First-principles data

Task: estimate the r2SCAN+rVV10 with HSE06 band edges result for BN(0001) (P6₃/mmc)/Ta₂O₅(110) (C2/c).
Answer: band offset VBM(BN) − VBM(Ta₂O₅) -0.296 eV and band offset CBM(BN) − CBM(Ta₂O₅) 0.534 eV

Q: What does LAK give for MgCd₂Zn₂Se₅ (I4̄m2, no. 119)?
A: The theoretical minimum direct band gap is 1.930 eV.

Task: estimate the r²SCAN result for copper germanide(111) surface (Pm3̄m, no. 221) (thickness t = 14.8 Å).
Answer: theoretical VBM–CBM gap 0.00 eV

Q: What does rev-vdW-DF2 give for CrRh₂Sn (I4/mmm, no. 139)?
A: The formation energy per atom is -0.29 eV per atom.

Q: What does r²SCAN give for Sr2Sn3Ge (Imm2)?
A: The strontium electric field gradient (V_zz) is 2.51 ×10²¹ V/m², the Sr quadrupolar asymmetry parameter η_Q is 0.98, the Sr quadrupolar coupling magnitude is 18.5 MHz, the highest Sr NQR frequency is 2.83 MHz, the germanium electric field gradient (V_zz) is 7.74 ×10²¹ V/m² and the Ge quadrupolar asymmetry parameter η_Q is 0.37.

Task: estimate the r²SCAN result for Nb₆Sn₅ (Immm, no. 71).
Answer: D(E_F) with spin-orbit interaction 0.50 per eV per atom

Q: What does r²SCAN give for Ba₂Pd₆PtSi (C2/m, no. 12)?
A: The Fermi-level DOS projected onto Ba 5d orbitals (per eV per Ba atom) is 0.15, the Fermi-level DOS projected onto Pd 4d orbitals (per eV per Pd atom) is 0.15, the Fermi-level DOS projected onto Pt 5d orbitals (per eV per Pt atom) is 0.26 and the Fermi-level DOS projected onto Si 3p orbitals (per eV per Si atom) is 0.34.

Task: estimate the r²SCAN result for A15 trichromium silicide ((110) in-plane biaxial strain of -3.6%, no out-of-plane cell relaxation).
Answer: lowest optical phonon frequency at Γ (imaginary shown as negative) 238.2 1/cm

Q: What does PET-OMat-S (machine-learned potential) give for MnFe₃Pt (I4mm, no. 107)?
A: The lowest optical phonon frequency at Γ (imaginary shown as negative) is 109.7 1/cm.

Q: What does r2SCAN+SOC give for Ru2SeS3 (P21) (remark: The undoped crystal's own electrons and holes change the coefficient by 10 μV/K or more up to 10¹⁸ per cm³ at 600 K and up to 10²⁰ at 900 K, and the second set's often at heavier doping and lower temperature too. Those values, of which some even have their sign reversed, hang on the gap, and on giving electrons and holes the same relaxation time. r2SCAN usually makes a gap too narrow. HSE06 gives these bands a gap of 1.45 eV)?
A: The undoped Seebeck coefficient at 600 K in the density-of-states scattering model is -542 μV K⁻¹ and the undoped Seebeck coefficient at 900 K in the density-of-states scattering model is -344 μV K⁻¹.

Task: estimate the PBEsol+DMFT result for Si₂TiS₃Se₃ (P3m1, no. 156).
Answer: largest local d moment surviving at long times in the paramagnet 0.070 Bohr magnetons, highest instantaneous on-site magnetic moment of the d electrons 1.472 Bohr magnetons and effective mass enhancement 1.085

Task: estimate the r²SCAN result for tetragonal magnesium orthotitanate.
Answer: energy above hull (E_hull) 5 meV per atom, atomization energy per atom 5.94 eV per atom and volumetric mass density 3.55 g/cm³
Experimentally, it has a density of 3.52 g/cm³ (tetragonal).

Q: What does rMS-RPBEl give for NbRuGe (P-6m2)?
A: The formation energy per atom is -0.47 eV per atom.

Q: What does r2SCAN+rVV10 give for Ba₂SnBi₃ (Pnma, no. 62)?
A: The theoretical VBM–CBM gap is 0.00 eV.

Task: estimate the r²SCAN result for ZrMnGe (P4/nmm, no. 129).
Answer: formation energy per atom -0.67 eV per atom

Task: estimate the HSE result for Hf₂Mo (P3̄m1, no. 164).
Answer: theoretical VBM–CBM gap 0.00 eV

Task: estimate the r²SCAN result for Sr2LaIrO6 (R-3) (remark: may be too low, without LO-TO splitting).
Answer: largest phonon frequency in the Brillouin zone 729 1/cm

Task: estimate the r²SCAN result for NbVFe (Imma, no. 74) (biaxially strained by +1.2% in the (010) plane).
Answer: lowest optical phonon frequency at Γ (imaginary shown as negative) 93.61 1/cm

Q: What does HSE give for PdSnS (Pca2₁, no. 29)?
A: The theoretical E_g (direct) is 0.51 eV.

Q: What does r2SCAN+U give for Am₂Ti₃O₈ (C2/m, no. 12)?
A: The number of electrons in occupied 2p states per O atom is 4.9 and the centroid of the occupied O 2p PDOS (E_F = 0) is -5.53 eV.

Task: estimate the r²SCAN result for TiIr (Pm3̄m, no. 221) (at 8 GPa).
Answer: volume 14.5 Å³ per atom
As measured, TiIr (P4/mmm) at ambient pressure has a volume of 15.21 Å³/atom (diffraction).

Q: What does DD-r2SCANH give for Rb2MoOCl5 (I4mm) (-1% biaxial strain in the (110) plane)?
A: The theoretical VBM–CBM gap is 4.58 eV.

Q: What does r2SCAN+rVV10 give for LiAg₂Br₂Cl (Cmc2₁, no. 36)?
A: The theoretical VBM–CBM gap is 2.43 eV.

Task: estimate the r2SCAN+SOC result for hole-type charge carriers in Li₅TaO₅ (C2/m, no. 12).
Answer: Seebeck coefficient at 600 K and a carrier concentration of 1e+18 cm⁻³ 820 μV K⁻¹, Seebeck coefficient at 600 K and a carrier concentration of 1e+19 cm⁻³ 622 μV K⁻¹, Seebeck coefficient at 600 K and a carrier concentration of 1e+20 cm⁻³ 424 μV K⁻¹ and Seebeck coefficient at 600 K and a carrier concentration of 1e+21 cm⁻³ 230 μV K⁻¹

Q: What does Boltzmann equation in PET-MAD, on a structure that the potential relaxed and DFT didn't give for gallium nitride (F4̄3m, no. 216) (temperature: 300)?
A: The off-diagonal share of the lattice thermal conductivity at 300 K in an MLIP-based BTE calculation is 1.00 %, the four-phonon scattering fraction for heat-carrying phonons at 300 K (BTE, MLIP) is 7.0 %, the phonon MFP at 50% of cumulative κ_L at 300 K from the Boltzmann transport equation with an MLIP is 263.9 nm, the phonon thermal conductivity along a at 300 K from the BTE with MLIP force constants is 219.95 W m⁻¹ K⁻¹, the BTE-calculated LTC along the b axis at 300 K using a machine-learning force field (MLFF) is 219.95 W m⁻¹ K⁻¹ and the lattice thermal conductivity along [001] at 300 K obtained by solving the BTE with MLIP force constants is 219.95 W m⁻¹ K⁻¹.
When GaN (P63mc) is measured, the thermal conductivity is 2 W/(cm K) (single crystal, 1e+18 carriers per cm³, in the basal plane, 298 K, n-type, laser flash). When GaN (wurtzite, P63mc) is measured, the thermal conductivity is 225 W/(m K) (along c, low defect density, natural isotopes).

Q: What does HSE give for a Mg atom occupying a Zr lattice site next to the H interstitial in monoclinic zirconia (P2₁/c, no. 14)?
A: The metastable acceptor level (0/−) above E_v is 0.71 eV, the metastable acceptor level (0/−) below E_c is 4.49 eV, the metastable triple acceptor level (2−/3−) above E_v is 3.48 eV and the metastable triple acceptor level (2−/3−) below E_c is 1.73 eV.

Q: What does HSE give for neptunium trisulfide (P2₁/m, no. 11)?
A: The theoretical VBM–CBM gap is 1.32 eV.

Q: What does r²SCAN give for Ca₃Mg₂Pd₄ (C2/m, no. 12)?
A: The number of electrons in occupied 4d states per Pd atom is 9.7 and the centroid of the occupied Pd 4d PDOS (E_F = 0) is -2.96 eV.

Task: estimate the r2SCAN+rVV10 result for the BaNiF₆(112̄0) (R3̄m)/Ag₂O(100) (Pn3̄m) interface.
Answer: closest atomic contact across the interface 2.21 Å and interface dipole 1.70 eV

Task: estimate the r²SCAN result for V₆WFe₅ (Immm, no. 71).
Answer: formation energy per atom -0.04 eV per atom

Task: estimate the r²SCAN result for Zr6Co7Al16 (Fm-3m).
Answer: magnetic moment at the Zr site 0.28 Bohr magnetons

Q: What does r2SCAN shifted to the HSE06 gap give for SrAg₂F₄ (Cmmm, no. 65)?
A: The energy at which direct absorption first reaches 1 per micrometre is 4.05 eV, the theoretical absorption onset energy minus bandgap is 1.12 eV, the energy at which direct absorption first reaches 10 per micrometre is 5.29 eV, the α_dir(589 nm) is 0.00 per μm and the η_max of an ideal 0.5 μm thick solar cell (direct transitions only) is 0.2 %.